Calculated properties

compound	symmetry	case	method	remark	result	lab value
ScSiSe3	R-3, No. 148	biaxially strained by +4.5% in the (0001) plane, cell otherwise fixed	r²SCAN+D3(BJ)	-	calculated smallest direct gap 1.670 eV	-
wurtzite InP	-	-	r²SCAN and r²SCAN+rVV10	signs depend on the cell's orientation	ions' part of the Pockels coefficient (r33) 0.74 pm/V; ions' part of the Pockels coefficient (r13) -0.19 pm/V; ions' part of the Pockels coefficient (r51) -0.18 pm/V	-
Am	P63/mmc	-	DFT-r2SCAN	metallic, and in good metals electrons carry most of the heat	bulk over shear modulus 1.66; longitudinal sound speed 1.85 km/s; transverse sound speed 1.07 km/s; mean sound speed 1.19 km/s; Debye temperature 109 K; minimum lattice thermal conductivity 0.21 W/(m K)	Debye temperature 121 K (compiled low-temperature limit)
ordered Zn0.5Cd0.5Se	P3m1, No. 156	3/3 SL	Stillinger-Weber (force field)	-	shear modulus (Hill average) 29.97 GPa; Young's modulus (Hill average) 77.12 GPa; Poisson's ratio (Hill average) 0.287; longitudinal speed of sound in a polycrystal 4.246 km/s; transverse speed of sound in a polycrystal 2.322 km/s; elastic Debye temperature 263.4 K	-
C10H8CdCl4N2	P2_1/c, No. 14	-	r²SCAN+rVV10	-	formation energy -0.22 eV per atom	-
Ag5Au3	P4/mmm	-	SOGGA11	-	density of states within about 0.2 eV of the Fermi level 0.262 states/eV per atom	-
ordered Mg0.5Zn0.5O	P3m1, No. 156	1/1 SL	DFT-HSE06	-	bulk modulus 135 GPa	-
B2 HfRu	-	-	DFT-r2SCAN	-	elastic constant (C11) 409 GPa; elastic constant (C12) 109 GPa; elastic constant (C44) 87.8 GPa	-
Y6S5	C2/m	(10-1) surface, ending in Y6S5 over Y6S5	DFT-r2SCAN	-	work function 2.49 eV	-
Ti4Mn3Pd	P4/mmm, No. 123	-	DFT-r2SCAN	doubtful	density of states within about 0.2 eV of the Fermi level 0.707 states/eV per atom; spin polarisation near the Fermi level -54.29 %; largest spin moment on one atom 2.455 μB	-
PbTiO3	P4122	(001) surface	DFT-r2SCAN	-	surface ionization energy 5.64 eV	PbTiO3 (P4mm): surface ionisation energy 6.9 eV (valence band maximum relative to vacuum)
TiNb2AuN	P4/mmm, No. 123	-	DFT-r2SCAN	-	sizes of spin moments (with spin-orbit coupling, Ti) 0.31 μB	-
Ca2SI2	R-3m, No. 166	-	DFT-HSE06	-	calculated band gap 3.70 eV	-
SnS	P-1	-	HSE06 + spin-orbit coupling	-	undoped conductivity over relaxation time (600 K) 0.00034 ×10¹⁸ per Ω m s; undoped conductivity over relaxation time (900 K) 0.016 ×10¹⁸ per Ω m s	-
NiAlGe	F-43m, No. 216	-	DFT (LDA)	-	density of states within about 0.2 eV of the Fermi level 0.331 states/eV per atom; mean Fermi velocity 9.113 10⁵ m/s	-
ordered Mg0.5Cd0.25Zn0.25Te	P-4m2, No. 115	under 6 GPa	DFT-r2SCAN	-	lowest optical phonon at the zone centre (negative if imaginary) 18.56 cm⁻¹; mean electronic relative permittivity 6.193; long-wavelength refractive index (mean over directions) 2.489	-